{"compound": "rhombohedral GeZrO₃", "space_group": "R3m, no. 160", "method": "SevenNet-l3i5 (machine-learned potential)", "formation energy [eV per atom]": -2.37}
{"compound": "triclinic ordered Mo₀.₇₅W₀.₂₅O₃", "space_group": "P1, no. 1", "method": "HSE06", "computed band gap [eV]": 2.85}
{"compound": "monoclinic CoPtGe", "space_group": "P2₁/m, no. 11", "method": "r2SCAN", "states at the Fermi level per eV per atom of its element (Co 3d)": 0.80, "states at the Fermi level per eV per atom of its element (Pt 5d)": 0.22, "states at the Fermi level per eV per atom of its element (Ge 4s)": 0.037, "states at the Fermi level per eV per atom of its element (Ge 4p)": 0.22}
{"compound": "orthorhombic Zr₆AgBi", "space_group": "Fmmm, no. 69", "method": "r2SCAN", "formation energy [eV per atom]": -0.12}
{"compound": "cubic double perovskite Ba₂YNbO₆", "system": "biaxially strained by +2.4% in the (001) plane", "lab value": "unstrained Ba2YNbO6 (Fm-3m): highest zone-centre phonon = 806 cm⁻¹ (powder, Raman)", "method": "r2SCAN", "remark": "without LO-TO splitting", "highest zone-center phonon [cm⁻¹]": 783}
{"compound": "rhombohedral CrTeBr", "space_group": "R3m, no. 160", "method": "HSE06", "electron effective mass [electron masses]": 0.65}
{"compound": "triclinic NaPTeO₅", "space_group": "P-1, no. 2", "system": "n-type carriers", "method": "r2SCAN+SOC", "highest power factor over relaxation time (300 K) [×10¹⁰ W/(m K² s)]": 8.8, "highest power factor over relaxation time (600 K) [×10¹⁰ W/(m K² s)]": 16, "highest power factor over relaxation time (900 K) [×10¹⁰ W/(m K² s)]": 19}
{"compound": "orthorhombic ordered Mg₀.₅Zn₀.₅Ga", "space_group": "Pnma, no. 62", "method": "r2SCAN", "mean Bader charge (Mg) [e]": 1.56, "mean Bader charge (Zn) [e]": -0.31, "mean Bader charge (Ga) [e]": -0.63}
{"compound": "trigonal FeCo₄Ni₄", "space_group": "P-3m1, no. 164", "method": "r2SCAN", "formation energy [eV per atom]": 0.00}
{"compound": "BaS", "space_group": "Pm-3m", "system": "electrons", "method": "r2SCAN+SOC", "Seebeck coefficient at 300 K (doping 1e+18 per cm³) [μV/K]": -473, "Seebeck coefficient at 300 K (doping 1e+19 per cm³) [μV/K]": -277, "Seebeck coefficient at 300 K (doping 1e+20 per cm³) [μV/K]": -108, "Seebeck coefficient at 300 K (doping 1e+21 per cm³) [μV/K]": -28}
{"compound": "tetragonal MgAs₂", "space_group": "P4₁2₁2, no. 92", "method": "HSE06", "computed least direct gap [eV]": 1.87}
{"compound": "NiPd4Se", "space_group": "Cmmm", "system": "double counting: fixed, bands: pbesol, kelvin: 600", "method": "PBEsol+DMFT at 600 K with a fixed double counting, paramagnetic", "paramagnet's gap by DMFT [eV]": 0.0, "paramagnet's largest lasting local moment along one axis by DMFT [μB]": 0.80, "largest instantaneous local moment along one axis by DMFT [μB]": 1.05}